## SrMoPO2 [P4/mmm]
PBEsol+DMFT results
electronic heat capacity coefficient γ: 4.775 mJ/(mol K²)

## NiMnTeS [R3m]
r2SCAN+rVV10 results
vibrational entropy (50 K): 18.4 J/(mol K)
vibrational entropy (100 K): 49.2 J/(mol K)
vibrational entropy (200 K): 101.2 J/(mol K)
vibrational entropy (298 K): 136.8 J/(mol K)
vibrational entropy (600 K): 204.0 J/(mol K)
vibrational entropy (1000 K): 254.4 J/(mol K)

## silicon magnesium oxynitride glass (Si0.8Mg0.2O1.4N0.267)
r2SCAN+rVV10 results
remark: a learned potential made the glass
vibrational entropy at 300 K: 1.62 k_B per atom
zero-point energy: 101 meV/atom

## Au4GaGe [P2/m]
r2SCAN results
energy above hull: 88 meV/atom
cohesive energy: 3.39 eV/atom
states at Fermi level: 0.30 per eV per atom
unenhanced Sommerfeld coefficient: 4.20 mJ/(mol K²)
density: 14.27 g/cm³
formation energy with spin-orbit coupling: 0.008 eV/atom

## Pd5In2Bi [I4/mmm]
r2SCAN results
energy above hull: 100 meV/atom
cohesive energy: 3.85 eV/atom
states at Fermi level: 0.38 per eV per atom
unenhanced Sommerfeld coefficient: 7.12 mJ/(mol K²)
density: 11.49 g/cm³
formation energy with spin-orbit coupling: -0.371 eV/atom

## LaFeCuSi2 [I-4m2]
r2SCAN results
energy above hull: 51 meV/atom
cohesive energy: 4.90 eV/atom
states at Fermi level: 0.46 per eV per atom
unenhanced Sommerfeld coefficient: 5.45 mJ/(mol K²)
density: 6.09 g/cm³

## WPd3 [Pmmn]
r2SCAN results
energy above hull: 77 meV/atom
cohesive energy: 5.08 eV/atom
states at Fermi level: 0.62 per eV per atom
unenhanced Sommerfeld coefficient: 5.84 mJ/(mol K²)
density: 14.11 g/cm³
formation energy with spin-orbit coupling: -0.007 eV/atom

## Rb3PbCl5 [Pnma]
r2SCAN+rVV10 results
isochoric heat capacity (50 K): 117.0 J/(mol K)
isochoric heat capacity (100 K): 181.8 J/(mol K)
isochoric heat capacity (200 K): 212.4 J/(mol K)
isochoric heat capacity (298 K): 218.7 J/(mol K)
isochoric heat capacity (600 K): 223.2 J/(mol K)
isochoric heat capacity (1000 K): 224.1 J/(mol K)

## La3NiGaS7 [P6_3]
r2SCAN results
vibrational entropy (50 K): 41 J/(mol K)
vibrational entropy (100 K): 126 J/(mol K)
vibrational entropy (200 K): 277 J/(mol K)
vibrational entropy (298 K): 383 J/(mol K)
vibrational entropy (600 K): 583 J/(mol K)
vibrational entropy (1000 K): 734 J/(mol K)

## EuSeO4 [Cmcm]
r2SCAN results
energy above hull: 119 meV/atom
cohesive energy: 4.42 eV/atom
states at Fermi level: 0.24 per eV per atom
unenhanced Sommerfeld coefficient: 3.42 mJ/(mol K²)
density: 5.02 g/cm³

## non-crystalline Fe0.5Co0.31B0.1W0.09
r2SCAN results
remark: a learned potential made the glass; some cells are partly ordered
vibrational entropy at 300 K: 3.36 k_B per atom
zero-point energy: 42.1 meV/atom

## ScHfPd4Si2 [Amm2]
r2SCAN results
energy above hull: 44 meV/atom
cohesive energy: 5.40 eV/atom
states at Fermi level: 0.39 per eV per atom
unenhanced Sommerfeld coefficient: 7.36 mJ/(mol K²)
density: 9.25 g/cm³
formation energy with spin-orbit coupling: -0.886 eV/atom

## Ag2TiSiO5 [P4/nmm]
r2SCAN results
isochoric heat capacity (50 K): 51.3 J/(mol K)
isochoric heat capacity (100 K): 89.1 J/(mol K)
isochoric heat capacity (200 K): 138.6 J/(mol K)
isochoric heat capacity (298 K): 167.4 J/(mol K)
isochoric heat capacity (600 K): 204.3 J/(mol K)
isochoric heat capacity (1000 K): 216.9 J/(mol K)

## KLaSi(CN2)4 [P2_12_12]
r2SCAN results
vibrational entropy (50 K): 30 J/(mol K)
vibrational entropy (100 K): 94 J/(mol K)
vibrational entropy (200 K): 206 J/(mol K)
vibrational entropy (298 K): 294 J/(mol K)
vibrational entropy (600 K): 484 J/(mol K)
vibrational entropy (1000 K): 650 J/(mol K)

## 1T-palladium ditelluride (PdTe2)
PBEsol+DMFT results
electronic heat capacity coefficient γ: 3.510 mJ/(mol K²)
experiment: Sommerfeld coefficient = 6 mJ/(mol K²) (from 0.4 to 3 K, from the normal state's heat capacity, on a single crystal)

## DyNiSb2 [P4/nmm]
PBEsol+DMFT results
electronic heat capacity coefficient γ: 6.736 mJ/(mol K²)

## Mg2Zn4Ga3 [P-1]
r2SCAN results
energy above hull: 59 meV/atom
cohesive energy: 2.03 eV/atom
states at Fermi level: 0.27 per eV per atom
unenhanced Sommerfeld coefficient: 5.67 mJ/(mol K²)
density: 5.70 g/cm³

## CrMoP2 [P-3m1]
PBEsol+DMFT results
electronic heat capacity coefficient γ: 7.396 mJ/(mol K²)

## Mg3WRh4 [P4/mmm]
r2SCAN results
energy above hull: 99 meV/atom
cohesive energy: 4.73 eV/atom
states at Fermi level: 0.54 per eV per atom
unenhanced Sommerfeld coefficient: 10.08 mJ/(mol K²)
density: 9.48 g/cm³
formation energy with spin-orbit coupling: -0.371 eV/atom

## VMn2Pd9 [P4/mmm]
r2SCAN results
energy above hull: 6 meV/atom
cohesive energy: 4.34 eV/atom
states at Fermi level: 0.73 per eV per atom
unenhanced Sommerfeld coefficient: 20.6 mJ/(mol K²)
density: 10.5 g/cm³

## YRhPb [P4/nmm]
PBEsol+DMFT results
electronic heat capacity coefficient γ: 3.681 mJ/(mol K²)

## NaV3O6 [P6_3/m]
r2SCAN, quasi-harmonic to first order, at constant pressure, with the electrons' part, if any results
heat capacity at constant pressure at 300 K by r2SCAN: 199 J/(mol K)

## IrNiSi4 [R-3m]
PBEsol+DMFT results
electronic heat capacity coefficient γ: 3.216 mJ/(mol K²)

## Hf0.5Lu0.5Ox glass
r2SCAN+rVV10 results
remark: a learned potential made the glass
vibrational entropy at 300 K: 2.67 k_B per atom
zero-point energy: 62.5 meV/atom